Within r2SCAN+rVV10, harmonic, Sc2SbTe [P6_3/mmc, no. 194] is found to have a max. phonon freq. (r2SCAN) of 234 1/cm, a DFT (r2SCAN) vibrational entropy at T = 298 K of 142.8 J/(mol K), a phonon ω_min (r2SCAN, negative if imaginary, else 0) of 0 1/cm, a one-dimensional root-mean-square displacement of tellurium at 0 K from r2SCAN of 0.0366 Å, a mean vibration frequency of tellurium atoms with the r²SCAN meta-GGA of 111 1/cm and an average force constant of the Te atoms from the r2SCAN meta-GGA of 102 N/m.
Pt2Ni [I4_1/amd, no. 141] was studied in PBEsol+DMFT, where its γ_el equals 25.431 mJ/(mol K²).
Hf3Co2Ni3 [P-62m, no. 189] was studied in r2SCAN, where its energy above the convex hull equals 175 meV atom⁻¹, its atomisation energy per atom equals 5.59 eV per atom, its DOS at E_F equals 0.63 per eV per atom, its γ_band equals 11.92 mJ/(mol K²), its mass density equals 11.95 g cm⁻³ and its formation energy E_f calculated with spin–orbit coupling (SOC) equals -0.290 eV per atom.
Mg4In3Al [P4/mmm, no. 123] was studied in r2SCAN, where its energy above the convex hull equals 66 meV atom⁻¹, its atomisation energy per atom equals 2.25 eV per atom, its DOS at E_F equals 0.37 per eV per atom, its γ_band equals 7.04 mJ/(mol K²) and its mass density equals 4.43 g cm⁻³.
Within r2SCAN, La5Sn3C [P6_3/mcm, no. 193] is found to have an energy above the convex hull of 47 meV atom⁻¹, an atomisation energy per atom of 4.87 eV per atom, a DOS at E_F of 0.74 per eV per atom, a γ_band of 15.66 mJ/(mol K²), a mass density of 6.41 g cm⁻³ and a formation energy E_f calculated with spin–orbit coupling (SOC) of -0.754 eV per atom.
Within r2SCAN+rVV10, aluminum zirconium hafnium oxide glass (Zr/(Al+Zr+Hf) = 0.26, Hf/(Al+Zr+Hf) = 0.18) (remark: a learned potential made the glass) is found to have a vibrational entropy at 300 K of 1.94 k_B per atom and a ZPE of 79.9 meV atom⁻¹.
Ga4SbAs3 [P-43m, no. 215] was studied in r2SCAN+rVV10, where its S_vib(50 K) equals 32.0 J/(mol K), its S_vib(100 K) equals 93.6 J/(mol K), its S_vib(200 K) equals 197.6 J/(mol K), its S_vib(298 K) equals 269.6 J/(mol K), its S_vib(600 K) equals 404.0 J/(mol K) and its S_vib(1000 K) equals 504.8 J/(mol K).
La2AgZn3 [Fmmm, no. 69] was studied in r2SCAN, where its energy above the convex hull equals 20 meV atom⁻¹, its atomisation energy per atom equals 2.88 eV per atom, its DOS at E_F equals 0.76 per eV per atom, its γ_band equals 10.80 mJ/(mol K²) and its mass density equals 6.96 g cm⁻³.
ScHf3Ti2 [P-62m, no. 189] was studied in PBEsol+DMFT, where its γ_el equals 12.936 mJ/(mol K²).
Experiment gives SnS (Pnma) a linear thermal expansion coefficient of 14.1 10⁻⁶/K (α, 300 K, average over axes), a heat capacity of 49.3 J/(mol K) (298 K) and a standard entropy of 77 J/(mol K) (298.15 K, evaluated compilation). Within r2SCAN, alpha-SnS [Pnma, no. 62] is found to have a frequency of the lowest Γ-point optical mode (negative values denote imaginary frequencies) of 39.78 1/cm, an average linear CTE at 300 K of 14.09 ppm/°C, an overall Grueneisen parameter (T = 300 K) of 0.594, a C_p at 300 K of 47.66 J/(mol K) and a standard entropy at 298.15 K of 77.16 J/(mol K).
Within r2SCAN, harmonic, at constant volume, Sr2IrTaO6 [P21/c] is found to have a harmonic heat capacity at 298 K by r2SCAN of 198 J/(mol K).
Mg3Au12In [P4/mmm] was studied in r2SCAN, where its energy above the convex hull equals 24 meV atom⁻¹, its atomisation energy per atom equals 3.36 eV per atom, its DOS at E_F equals 0.29 per eV per atom, its γ_band equals 10.7 mJ/(mol K²), its mass density equals 15.05 g cm⁻³ and its formation energy E_f calculated with spin–orbit coupling (SOC) equals -0.327 eV per atom.
Within r2SCAN, Er6Co30P19 [P-6, no. 174] is found to have an energy above the convex hull of 7 meV atom⁻¹, a DOS at E_F of 0.34 per eV per atom, a γ_band of 44.0 mJ/(mol K²), a mass density of 8.58 g cm⁻³ and a total magnetic moment without the 4f contribution of 8.81 μB per formula unit.
CaAl2Te4 [I422, no. 97] was studied in PET-OMAD-S (machine-learned potential), where its frequency of the lowest Γ-point optical mode (negative values denote imaginary frequencies) equals 47.00 1/cm, its average linear CTE at 300 K equals 14.54 ppm/°C, its in-plane (⊥ c) coefficient of linear thermal expansion at 300 K equals 13.57 ppm/°C, its α_c at 300 K equals 16.47 ppm/°C, its overall Grueneisen parameter (T = 300 K) equals 0.940 and its C_p at 300 K equals 167.09 J/(mol K).
Within r2SCAN+U, Mg14MnVO16 [P4/mmm, no. 123] is found to have a molar heat capacity at constant volume at 50 K of 19 J/(mol K), a molar heat capacity at constant volume at 100 K of 144 J/(mol K), a molar heat capacity at constant volume at 200 K of 442 J/(mol K), a molar heat capacity at constant volume at 298 K of 595 J/(mol K), a molar heat capacity at constant volume at 600 K of 739 J/(mol K) and a molar heat capacity at constant volume at 1000 K of 778 J/(mol K).
Within r2SCAN, BaPtZn3 [Imma, no. 74] is found to have an energy above the convex hull of 0.0 meV atom⁻¹, an atomisation energy per atom of 2.94 eV per atom, a DOS at E_F of 0.59 per eV per atom, a γ_band of 6.95 mJ/(mol K²), a mass density of 7.80 g cm⁻³ and a formation energy E_f calculated with spin–orbit coupling (SOC) of -0.513 eV per atom.
Within PBEsol+DMFT, Ti2NbPt3 [Imma, no. 74] is found to have a γ_el of 17.082 mJ/(mol K²).
Within r2SCAN, Sc11Cu4In9 [Cmmm] is found to have an energy above the convex hull of 6 meV atom⁻¹, an atomisation energy per atom of 3.89 eV per atom, a DOS at E_F of 0.55 per eV per atom, a γ_band of 31.0 mJ/(mol K²) and a mass density of 6.02 g cm⁻³.
SmAlGe [I4_1md, no. 109] was studied in r2SCAN, where its energy above the convex hull equals 0.0 meV atom⁻¹, its DOS at E_F equals 0.05 per eV per atom, its γ_band equals 0.36 mJ/(mol K²) and its mass density equals 6.41 g cm⁻³.
Within PBEsol+DMFT, Co4Ni6CuAg [I4/mmm, no. 139] is found to have a γ_el of 250.1 mJ/(mol K²).
SrCuScSe3 [Cmcm, no. 63] was studied in r2SCAN, where its S_vib(50 K) equals 27.6 J/(mol K), its S_vib(100 K) equals 84.6 J/(mol K), its S_vib(200 K) equals 170.4 J/(mol K), its S_vib(298 K) equals 226.8 J/(mol K), its S_vib(600 K) equals 328.8 J/(mol K) and its S_vib(1000 K) equals 405.0 J/(mol K).
NiIrSi2 [Pmc2_1, no. 26] was studied in r2SCAN, where its energy above the convex hull equals 29 meV atom⁻¹, its atomisation energy per atom equals 5.89 eV per atom, its DOS at E_F equals 0.31 per eV per atom, its γ_band equals 2.92 mJ/(mol K²), its mass density equals 9.71 g cm⁻³ and its formation energy E_f calculated with spin–orbit coupling (SOC) equals -0.598 eV per atom.
Within PBEsol+DMFT, Ni3SbI3 [Pm, no. 6] is found to have a γ_el of 52.535 mJ/(mol K²).
Within r2SCAN, harmonic, at constant volume, Th3Pd2Si4 [C2/m] is found to have a harmonic heat capacity at 298 K by r2SCAN of 207.0 J/(mol K).
Within r2SCAN, Ba3SrSb2O9 [P-1, no. 2] is found to have a S_vib(50 K) of 51 J/(mol K), a S_vib(100 K) of 135 J/(mol K), a S_vib(200 K) of 282 J/(mol K), a S_vib(298 K) of 394 J/(mol K), a S_vib(600 K) of 627 J/(mol K) and a S_vib(1000 K) of 812 J/(mol K).
GaAl2PAs2 [P3m1, no. 156] was studied in PET-OMAD-S (machine-learned potential), where its standard entropy at 298.15 K equals 167.64 J/(mol K).
Within PBEsol+DMFT, Hf6CoSe2 [P-62m, no. 189] (+1.6% strain applied along the [1-100] axis) is found to have a γ_el of 11.088 mJ/(mol K²).
C2H3BF4LiN [P2_1/c, no. 14] was studied in r2SCAN+rVV10, where its S_vib(50 K) equals 32 J/(mol K), its S_vib(100 K) equals 80 J/(mol K), its S_vib(200 K) equals 157 J/(mol K), its S_vib(298 K) equals 217 J/(mol K), its S_vib(600 K) equals 354 J/(mol K) and its S_vib(1000 K) equals 478 J/(mol K).
Within r2SCAN, MgZnPdO4 [Imma, no. 74] is found to have a S_vib(50 K) of 4.9 J/(mol K), a S_vib(100 K) of 22.4 J/(mol K), a S_vib(200 K) of 69.3 J/(mol K), a S_vib(298 K) of 114.1 J/(mol K), a S_vib(600 K) of 217.0 J/(mol K) and a S_vib(1000 K) of 301.7 J/(mol K).
Ta3Nb [Cmcm] was studied in PBEsol+DMFT, where its γ_el equals 14.400 mJ/(mol K²).
Within r2SCAN, NaEu2AlP3 [C2/m] is found to have an energy above the convex hull of 0.0 meV atom⁻¹, an atomisation energy per atom of 3.84 eV per atom, a DOS at E_F of 0.34 per eV per atom, a γ_band of 5.60 mJ/(mol K²) and a mass density of 4.67 g cm⁻³.
CsK2Cu2Cl7 [I4/mmm, no. 139] was studied in r2SCAN+rVV10, where its energy above the convex hull equals 23 meV atom⁻¹, its atomisation energy per atom equals 3.24 eV per atom, its DOS at E_F equals 0.20 per eV per atom, its γ_band equals 5.8 mJ/(mol K²) and its mass density equals 3.31 g cm⁻³.